CaC2-type LaC₂ (+1% uniaxial strain along [110]) was studied in GGA-PBEsol, where its calculated electronic band gap equals 0.0 eV. In experiments on unstrained LaC2 (I4/mmm), the band gap is 0 eV (a metal, no gap).